DFT results

Compound & Space group & measured & Functional & Result \\
\hline
Mn3O5F & P-1 & - & r2SCAN+U & energy above hull 33 meV/atom; states at Fermi level 0.12 per eV per atom; unenhanced Sommerfeld coefficient 2.61 mJ/(mol K²); density 4.96 g/cm³ \\
Fe2Te & P-3m1 & - & r2SCAN+rVV10 & energy above hull 67 meV/atom; cohesive energy 4.12 eV/atom; states at Fermi level 0.45 per eV per atom; unenhanced Sommerfeld coefficient 3.18 mJ/(mol K²); density 6.96 g/cm³; formation energy with spin-orbit coupling 0.004 eV/atom \\
Rh4Ge3Si & Pm & - & DFT-r2SCAN & energy above hull 10 meV/atom; cohesive energy 5.38 eV/atom; states at Fermi level 0.46 per eV per atom; unenhanced Sommerfeld coefficient 8.72 mJ/(mol K²); density 9.27 g/cm³ \\
Mo2AsP & Imm2 & - & DFT-r2SCAN & energy above hull 68 meV/atom; cohesive energy 4.82 eV/atom; states at Fermi level 0.64 per eV per atom; unenhanced Sommerfeld coefficient 6.04 mJ/(mol K²); density 8.07 g/cm³ \\
A15 IrTi3 & - & Sommerfeld coefficient 22.48 mJ/(mol K²) (from the heat capacity, on a polycrystal) & DFT-r2SCAN & energy above hull 0.0 meV/atom; cohesive energy 5.91 eV/atom; states at Fermi level 0.94 per eV per atom; unenhanced Sommerfeld coefficient 8.88 mJ/(mol K²); density 8.90 g/cm³; formation energy with spin-orbit coupling -0.622 eV/atom \\
MgGa2Al & P4/mmm & - & DFT-r2SCAN & energy above hull 87 meV/atom; cohesive energy 2.77 eV/atom; states at Fermi level 0.34 per eV per atom; unenhanced Sommerfeld coefficient 3.20 mJ/(mol K²); density 4.54 g/cm³ \\
K3AgU2S6 & C2/m & - & r2SCAN+rVV10 & energy above hull 23 meV/atom; cohesive energy 4.58 eV/atom; states at Fermi level 0.15 per eV per atom; unenhanced Sommerfeld coefficient 4.2 mJ/(mol K²); density 4.84 g/cm³; formation energy with spin-orbit coupling -1.546 eV/atom \\
Ni3Co & Pmmn & - & DFT-r2SCAN & energy above hull 32 meV/atom; cohesive energy 4.65 eV/atom; states at Fermi level 1.05 per eV per atom; unenhanced Sommerfeld coefficient 9.92 mJ/(mol K²); density 9.23 g/cm³ \\